Simulation summary

Experimentally, InSb (F-43m) has a linear thermal expansion coefficient of 4.9 10⁻⁶/K (293 to 333 K), a Grüneisen parameter of 0.56 (high-temperature value, thermal expansion), a heat capacity of 48 J/(mol K) (zincblende) and a standard entropy of 86.2 J/(mol K) (298.15 K). GGA-PBEsol predicts that InSb has a directionally averaged linear coefficient of thermal expansion (CTE) at room temperature of 5.254 ppm/K, a Grüneisen parameter at room temperature of 0.582, a Cp at room temperature of 48.50 J/(mol K) and a S at 298.15 K of 88.80 J/(mol K).
a learned potential, harmonic, on a structure that the potential relaxed and DFT didn't gives Li2MnF4 (Aea2) a MLIP ratio of the top to the bottom of the first phonon gap (1 if gapless) of 1, a zero-point vibrational energy (ZPVE) from a machine-learning interatomic potential of 57.1 meV/atom and a harmonic lattice entropy at 298 K from ML force field phonons of 149.8 J/(mol K).
PET-OMAD-S (machine-learned potential) predicts that SrAu2Si2 (I4/mmm, No. 139) has a lowest Γ-point phonon frequency excluding acoustic modes (imaginary reported as negative) of 56.55 cm-1, a directionally averaged linear coefficient of thermal expansion (CTE) at room temperature of 16.52 ppm/K, a Grüneisen parameter at room temperature of 2.281, a Cp at room temperature of 121.05 J/(mol K) and a S at 298.15 K of 191.95 J/(mol K).
Measurements on Ir (Fm-3m) find a linear thermal expansion coefficient of 6.5 10⁻⁶/K (273 to 373 K), a Grüneisen parameter of 2.4 (close-packed), a heat capacity of 25 J/(mol K) (293 K) and a standard entropy of 8.48 cal/(mol K) (fcc, 298 K). GGA-PBEsol predicts that fcc Ir (Fm-3m) has a directionally averaged linear coefficient of thermal expansion (CTE) at room temperature of 6.086 ppm/K, a Grüneisen parameter at room temperature of 2.469, a Cp at room temperature of 24.86 J/(mol K) and a S at 298.15 K of 35.01 J/(mol K).
When CuGaO2 (R-3m) at ambient pressure is measured, the standard entropy is 83.3 J/(mol K) (298 K). GGA-PBEsol gives delafossite CuGaO2 (R-3m, No. 166) (P = 20 GPa) a lowest Γ-point phonon frequency excluding acoustic modes (imaginary reported as negative) of 122.8 cm-1, a directionally averaged linear coefficient of thermal expansion (CTE) at room temperature of 4.033 ppm/K, an in-plane (⊥ c) coefficient of linear thermal expansion at room temperature of 6.409 ppm/K, a Grüneisen parameter at room temperature of 0.930, a Cp at room temperature of 73.40 J/(mol K) and a S at 298.15 K of 75.36 J/(mol K).
Experimentally, WC (P-6m2) has a linear thermal expansion coefficient of 5.2 10⁻⁶/K (α, hexagonal, 298 to 1273 K), a linear thermal expansion coefficient of 5.2 10⁻⁶/K (hexagonal, in the basal plane, 273 to 2673 K), a linear thermal expansion coefficient of 4.9 10⁻⁶/K (along c) and a heat capacity of 8.45 cal/(mol K) (298 K). GGA-PBEsol gives hexagonal WC (P-6m2, No. 187) a lowest Γ-point phonon frequency excluding acoustic modes (imaginary reported as negative) of 590.0 cm-1, a directionally averaged linear coefficient of thermal expansion (CTE) at room temperature of 3.419 ppm/K, an in-plane (⊥ c) coefficient of linear thermal expansion at room temperature of 3.583 ppm/K, an αc at room temperature of 3.091 ppm/K, a Grüneisen parameter at room temperature of 1.487 and a Cp at room temperature of 35.16 J/(mol K).
r2SCAN, harmonic, at constant volume gives BeSi2O5 (Ccc2, No. 37) a harmonic vibrational heat capacity at 298 K calculated with r2SCAN of 115.2 J/(mol K).
Experiment gives CaO (Fm-3m) at ambient pressure a Grüneisen parameter of 1.31 and a heat capacity of 42 J/(mol K) (single crystal, 298 K). Experiment gives CaO (cubic, Fm-3m) at ambient pressure a linear thermal expansion coefficient of 12.6 10⁻⁶/K and a standard entropy of 38.1 J/(mol K) (298 K). DFT-LDA gives rock-salt CaO (Fm-3m) (at 12 GPa) a directionally averaged linear coefficient of thermal expansion (CTE) at room temperature of 6.730 ppm/K, a Grüneisen parameter at room temperature of 1.337, a Cp at room temperature of 40.12 J/(mol K) and a S at 298.15 K of 33.80 J/(mol K).
Measurements on LaAl2 (Fd-3m) find a heat capacity of 73.71 J/(mol K) (298 K) and a standard entropy of 23.6 cal/(mol K) (298 K). GGA-PBEsol predicts that cubic Laves phase LaAl2 has a lowest Γ-point phonon frequency excluding acoustic modes (imaginary reported as negative) of 106.9 cm-1, a directionally averaged linear coefficient of thermal expansion (CTE) at room temperature of 11.44 ppm/K, a Grüneisen parameter at room temperature of 1.364, a Cp at room temperature of 72.15 J/(mol K) and a S at 298.15 K of 97.02 J/(mol K).
PET-OMAD-S (machine-learned potential) gives Pb2CdS3 (P-3m1, No. 164) a S at 298.15 K of 260.46 J/(mol K).
PBEsol, harmonic, at constant volume predicts that KAgBi2S4 (Cmc2_1, No. 36) has a harmonic lattice specific heat at 298 K computed with the PBEsol functional of 190.4 J/(mol K).
When Mg3Sb2 (P-3m1) is measured, the linear thermal expansion coefficient is 22.3 10⁻⁶/K (polycrystal, 300 to 773 K, dilatometry) and the heat capacity is 120 J/(mol K) (290 to 373 K). When Mg3Sb2 (hexagonal, P-3m1) is measured, the standard entropy is 136.6 J/(mol K) (298 K). GGA-PBEsol predicts that Mg3Sb2 (C2/m) has a directionally averaged linear coefficient of thermal expansion (CTE) at room temperature of 16.93 ppm/K, a Grüneisen parameter at room temperature of 1.511, a Cp at room temperature of 121.05 J/(mol K) and a S at 298.15 K of 189.20 J/(mol K).